Computed values

Task: estimate the DFT-r2SCAN result for tetragonal Sc2Ru5GeSi2 in P4/mbm.
Answer: σ_abs/V for a small spherical nanoparticle in water at λ = 400–700 nm 8.9 μm²/μm³ and σ_abs/V for a small spherical nanoparticle in water at λ = 700–1350 nm 5.7 μm²/μm³

Q: What does HSE06+BSE give for Na2AlH5 in P4/mmm?
A: The exciton binding energy (lowest direct state) is 0.685 eV.

Q: What does r2SCAN+rVV10 give for cubic GdTe in Fm-3m?
A: The λ at the reflectance dip is 470 nm and the reflectance at the dip minimum is 11 %.

Q: What does DFT-r2SCAN give for a self-trapped hole in Cu2HgSiTeS3 in Cm (remark: no self-trapped carrier was found)?
A: The trapping energy E_trap is 0.00 eV.

Task: estimate the DFT-r2SCAN result for the (152) surface of Sc5Hf2Ta3Os10 in Immm.
Answer: E_surf 2.85 J/m^2

Q: What does DFT-r2SCAN give for orthorhombic Ba2GeO4 in Pnma (at 600 kelvin)?
A: The lattice thermal conductivity κ_L in the a direction is 0.85 W/(m K), the lattice thermal conductivity along [010] is 1.1 W/(m K) and the LTC along the c-axis is 1.1 W/(m K).

Q: What does r2SCAN with HSE06 band edges give for substitutional Nd on the Sn site in orthorhombic Ga4SnO7 in Pmn21 (remark: further charges may be stable)?
A: The N_unpaired (excluding 4f, q = +1) is 0.00 and the N_unpaired (excluding 4f, q = 0) is 1.

Task: estimate the SevenNet-0 (machine-learned potential) result for monoclinic Cu2Ga2SSe3 in C2.
Answer: min. optical phonon freq. at Γ (imag. as negative) 56.04 cm⁻¹

Task: estimate the DFT-r2SCAN result for tetragonal SrCu2As2 in P4/nmm.
Answer: 450 nm reflectance 38 %, 550 nm reflectance 28 %, 633 nm reflectance 33 % and 650 nm reflectance 37 %

Task: estimate the r2SCAN with spin–orbit coupling result for wurtzite ZnTe in P63mc.
Answer: thermoelectric power of the undoped crystal parallel to the a axis at 900 K -557 uV/K and intrinsic Seebeck coefficient along the c axis at 900 K -521 uV/K

Task: estimate the r2SCAN+rVV10 result for cubic MgAl2O4(100) on top of cubic ThO2(110), fit 2.
Answer: shortest film–substrate distance 1.77 Å

Task: estimate the DFT-r2SCAN result for monoclinic La4IrCu in P21/m.
Answer: DOS(E_F) 1.14 per eV per atom

Q: What does DFT-r2SCAN give for triclinic BiNbO4 in P-1?
A: The stiffness matrix element C11 is 192 GPa, the stiffness matrix element C12 is 49.4 GPa, the stiffness matrix element C13 is 68.7 GPa, the stiffness matrix element C22 is 174 GPa, the stiffness matrix element C23 is 47.3 GPa and the stiffness matrix element C33 is 114 GPa.

Task: estimate the DFT-r2SCAN result for orthorhombic Sc5Bi3 in Pnma (remark: the magnetic order is undecided).
Answer: maximum on-site magnetic moment 0.32 Bohr magnetons, net magnetization 0.08 T, unsigned degree of spin polarisation at E_F 10 % and E(lowest non-FM order) − E(FM) 2 meV per magnetic atom

Q: What does DFT-r2SCAN give for ScMg3In in R3m?
A: The plasma frequency ω_p is 4.17 eV, the Fermi velocity v_F (rms) is 4.68 ×10⁵ m/s, the electrical resistivity times electron MFP is 14.0 ×10⁻¹⁶ Ω m², the lowest plasma frequency ω_p is 3.88 eV, the maximum plasma energy ħω_p is 4.71 eV and the product of bulk resistivity and mean free path (ρ_0λ) along the optimal axis is 10.9 ×10⁻¹⁶ Ω m².

Q: What does DFT-r2SCAN give for Si2N2O in Cmc21 (+3.38% shear strain between [001] and [100])?
A: The mean nearest-neighbour (NN) spacing is 1.663 Å, the shortest center-to-vertex distance in the Si coordination polyhedron is 1.624 Å and the distance from Si to its farthest first-shell neighbor is 1.732 Å.

Q: What does r2SCAN with HSE06's shift give for amorphous aluminum silicon oxynitride (Al0.76Si0.24O1.178N0.295) (remark: a learned potential made the glass)?
A: The computed Tauc gap energy E_T is 5.413 eV and the refractive index at a wavelength of 633 nm is 1.727.

When MgTe (F-43m) is measured, the band gap is 3.5 eV (quoted in the Experimental column of Table 1). When MgTe (phase not stated) is measured, the band gap is 3.5 eV (approximate).
Task: estimate the DFT-HSE06 result for hexagonal MgTe in P63/m.
Answer: computed E_g^dir 3.49 eV, computed SOC-corrected band gap 3.27 eV and computed SOC-corrected minimum direct gap 3.27 eV

Q: What does DFT-r2SCAN give for cubic Ni2ZnSn in Fm-3m?
A: The unscreened free-carrier plasma energy ħω_p is 7.10 eV, the energy of the lowest plasmon mode is 14.47 eV, the solar absorptance α_s (opaque) is 41 %, the luminous transmittance of a 10 nm thick film is 34 % and the mean interband ε″ (800–2500 nm) is 2.4.

Q: What does r2SCAN+rVV10 give for monoclinic Rb3Ba2NpS6 in C2/m?
A: The energy above the convex hull is 17 meV/atom, the E_coh is 4.37 eV atom⁻¹, the volumetric mass density is 4.21 g cm⁻³ and the formation energy per atom including spin-orbit coupling is -1.856 eV atom⁻¹.

Q: What does r2SCAN+rVV10 give for triclinic NiTa2Cl12 in P-1 (remark: doubtful)?
A: The hole eff. mass (directional harmonic avg.) is 3.659 m_e.

Q: What does DFT-r2SCAN give for monoclinic MgZnSSe in Pm (biaxially strained by +1.6% in the (001) plane, cell otherwise fixed)?
A: The strain energy E_s is 4.919 meV/atom and the average in-plane stress (tensile positive) is 2.153 GPa.

Task: estimate the DFT-PBEsol result for Zr3NbPd2 in P4/mmm.
Answer: lattice parameter a 3.370 Å, c 9.770 Å, volumetric mass density 8.671 g cm⁻³ and mean nearest-neighbour (NN) spacing 2.866 Å

Q: What does r2SCAN+U give for tetragonal Pt2VO6 in P42/mnm?
A: The magnetization M is 0.00 μB/atom.

Q: What does r2SCAN+rVV10 give for monoclinic GeSiS3 in P21/c?
A: The electric field gradient V_zz at Ge is -10.0 ×10²¹ V/m², the asymmetry parameter of the electric field gradient at Ge is 0.69, the magnitude of the Ge quadrupole coupling constant is 47.4 MHz, the highest Ge NQR frequency is 7.60 MHz, the electric field gradient V_zz at Si is -1.20 ×10²¹ V/m² and the asymmetry parameter of the electric field gradient at Si is 0.53.

Q: What does DFT-HSE06 give for monoclinic NdS2 in P21/c (remark: 4f levels left out)?
A: The computed band-gap energy is 1.08 eV.

Q: What does r2SCAN+rVV10 give for tetragonal BaTiO3(110) on top of cubic HfO2(110)?
A: The work of separation (WoS) is 1.99 J/m^2, the shortest film–substrate distance is 1.93 Å and the interface dipole barrier is -0.0878 eV.

Task: estimate the r2SCAN+rVV10 result for Fm-3m NbC(100) on I-42d CuGaS2(101) (remark: this method failed a lab check: work of separation).
Answer: work of separation (WoS) 0.960 J/m^2

Task: estimate the DFT-r2SCAN result for tetragonal La5AgGa4 in P4/mmm.
Answer: imaginary dielectric function ε_2 (interband only) at 0.5 eV 36, imaginary dielectric function ε_2 (interband only) at 0.75 eV 43, imaginary dielectric function ε_2 (interband only) at 1 eV 49, imaginary dielectric function ε_2 (interband only) at 1.25 eV 49, imaginary dielectric function ε_2 (interband only) at 1.5 eV 34 and imaginary dielectric function ε_2 (interband only) at 2 eV 22

Task: estimate the DFT-r2SCAN result for hexagonal Zr4SnSiC2 in P-6m2.
Answer: bulk modulus K 147 GPa

Task: estimate the vdW-DF-C09 result for cubic Au3Si in Pm-3m.
Answer: cell volume per atom 16.9 Å^3/atom

Task: estimate the r2SCAN+U result for rhombohedral Ba3Mn2O8 in R-3m.
Answer: formation energy -2.46 eV atom⁻¹